Values from experiment

CuInS2 (tetragonal, I-42d, Z = 4) by measurement -> volume of the conventional unit cell 338 Å³
Na2SiH12O9 (P21, 48 atoms per cell, diffraction) by measurement -> volume of the conventional unit cell 422 Å³
AgAl11O17 (beta-alumina, P63/mmc, 58 atoms per cell, 573 K, neutron powder diffraction) by measurement -> volume of the conventional unit cell 613 Å³
GdScS3 (Pnma, Z = 4, diffraction) by measurement -> volume of the conventional unit cell 425 Å³
FeO (rock-salt, cubic, Fm-3m, 8 atoms per cell, 300 K, stoichiometric FeO) by measurement -> volume of the conventional unit cell 81 Å³
Pd2HfIn (L2_1 Heusler, Fm-3m, Z = 4, polycrystal, powder XRD) by measurement -> volume of the conventional unit cell 278 Å³
CaGa2 (C32, P6/mmm, 3 atoms per cell) by measurement -> volume of the conventional unit cell 70 Å³
Pd3Y (ordered Cu3Au type, Pm-3m, 4 atoms per cell) by measurement -> volume of the conventional unit cell 68 Å³
SrBr2(H2O)6 (trigonal, P321, Z = 1) by measurement -> volume of the conventional unit cell 242 Å³
B10Pb6O21 (P-1, Z = 1, diffraction) by measurement -> volume of the conventional unit cell 453 Å³
DyAl2Si2 (P-3m1, 5 atoms per cell, powder, X-ray diffraction) by measurement -> volume of the conventional unit cell 100 Å³
LiTmS2 (R-3m, hexagonal axes, 12 atoms per cell) by measurement -> volume of the conventional unit cell 235 Å³
GdCrO3 (Pnma, Z = 4, powder, 295 K, X-ray Rietveld) by measurement -> volume of the conventional unit cell 224 Å³
Fe3B6Ni20 (Cr23C6 type, Fm-3m, Z = 4) by measurement -> volume of the conventional unit cell 1160 Å³
Na2EuCO3F3 (Pbca, Z = 8, diffraction) by measurement -> volume of the conventional unit cell 1000 Å³
KYbP2O7 (P21/c, 44 atoms per cell, 298 K, diffraction) by measurement -> volume of the conventional unit cell 667 Å³
SiC (R3m, hexagonal axes, 192 atoms per cell, diffraction) by measurement -> volume of the conventional unit cell 1990 Å³
C5H4ON2Cl2 (Pna21, 56 atoms per cell, 100 K, diffraction) by measurement -> volume of the conventional unit cell 699 Å³
ZrNi3 (P63/mmc, Z = 2, X-ray diffraction) by measurement -> volume of the conventional unit cell 105 Å³
ZrGaPd2 (Fm-3m, Z = 4, polycrystal, powder XRD) by measurement -> volume of the conventional unit cell 259 Å³
PuPd3 (Pm-3m, 4 atoms per cell, diffraction) by measurement -> volume of the conventional unit cell 68 Å³
MgSiO3 (Pbca, Z = 16, diffraction) by measurement -> volume of the conventional unit cell 833 Å³
H6C5SeS3O2 (P21/c, 68 atoms per cell, diffraction) by measurement -> volume of the conventional unit cell 850 Å³
KNO3 (Cmc21, 80 atoms per cell, 293 K, diffraction) by measurement -> volume of the conventional unit cell 1280 Å³
KB6H4O2F6 (P-1, Z = 4, 110 K, diffraction) by measurement -> volume of the conventional unit cell 848 Å³
KCl (Fm-3m, Z = 4, 298 K) by measurement -> volume of the conventional unit cell 250 Å³
SmBa2Cu3O6 (tetragonal, P4/mmm, 12 atoms per cell, after reduction and catalytic use, oxygen content estimated from cell, X-ray diffraction) by measurement -> volume of the conventional unit cell 178 Å³
RbNiF3 (6H, P63/mmc, Z = 6, single crystal, X-ray diffraction) by measurement -> volume of the conventional unit cell 423 Å³
K3GaF6 (cubic cryolite type, Fm-3m, 40 atoms per cell, Rietveld refinement) by measurement -> volume of the conventional unit cell 620 Å³
NiMn2O4 (cubic spinel, Fd-3m, 56 atoms per cell, 298 K) by measurement -> volume of the conventional unit cell 586 Å³
CdO (rock salt, Fm-3m, 8 atoms per cell, X-ray diffraction) by measurement -> volume of the conventional unit cell 104 Å³
In2Te3 (tetradymite type, R-3m, hexagonal axes, 15 atoms per cell, high-pressure phase) by measurement -> volume of the conventional unit cell 468 Å³